Simulation summary

r2SCAN+rVV10 predicts that LiMnSb [P4/nmm, No. 129] has an average volume per atom of 20.6 Å3/atom.
r2SCAN meta-GGA gives kagome Fe3Sn2 an average volume per atom of 16.4 Å3/atom.
r2SCAN meta-GGA gives NiAgIn2 [Fm-3m] a theoretical bandgap of 0.00 eV.
GGA-PBE gives CaSO4 [I-42m, No. 121] a crystallographic density D_x of 2.88 g/cm^3, an E_hull (compound itself excluded from the hull) of 21 meV atom⁻¹ and an atomisation energy per atom of 5.07 eV atom⁻¹. Measurements on CaSO4 (Cmcm) find a cohesive energy of 2887.8 kJ/mol (298 K, standard enthalpy of atomisation). Measurements on CaSO4 (orthorhombic, Cmcm) find a density of 2.96 g/cm³ (298 K).
r2SCAN+rVV10 predicts that Rb5Nb4VO15 [P1] has an average volume per atom of 15.2 Å3/atom.
r2SCAN meta-GGA gives PbAl2O4 [Ama2, No. 40] an E_form of -2.70 eV atom⁻¹.
HSE06 hybrid DFT predicts that CdCO3 [Pnma] has a theoretical minimum vertical gap between the valence and conduction bands of 5.05 eV.
r2SCAN meta-GGA predicts that PaBi [R-3m, No. 166] has a net magnetic moment μ of 0.00 μB/atom.
r2SCAN+rVV10 predicts that Al2TeS4 [C2/m, No. 12] has a net magnetic moment μ of 0.00 μB/atom.
VASP (PBEsol) gives GaAs doped to 10^16.87 cm⁻³ with magnesium, grown at 1000 °C in 10^−2 bar of hydrogen with the anion chemical potential a fraction 0 of the way from the anion-poor to the anion-rich limit, and subsequently annealed at 500 °C a log10 of the compensating charge density in cm⁻³ of 13.99 and a chemical potential excess over saturation of -0.889 eV.
r2SCAN meta-GGA gives rock-salt TiN [Fm-3m] (+1.6% uniaxial strain along [111]) an average volume per atom of 9.6 Å3/atom. Experimentally, unstrained TiN (Fm-3m) has a volume of 9.49 Å³/atom (diffraction).
optB88-vdW gives a sheet of Sn2S3Se [Pmc21] (2 layers) (remark: doubtful) a CBM depth below vacuum of 5.84 eV.